HgI (I4/mmm, 8 atoms per cell, diffraction) | experimental | unit cell volume 281 Å³, or 35.13 Å³ per atom
Y(HO)3 (P63/m, 14 atoms per cell) | experimental | unit cell volume 120.3 Å³, or 8.59 Å³ per atom
TbAl3B4O12 (R32, hexagonal axes, 60 atoms per cell, 100 K, diffraction) | experimental | unit cell volume 543.6 Å³, or 9.06 Å³ per atom
Dy4CdNi (F-43m, Z = 16, Guinier powder X-ray diffraction) | experimental | unit cell volume 2423 Å³, or 25.24 Å³ per atom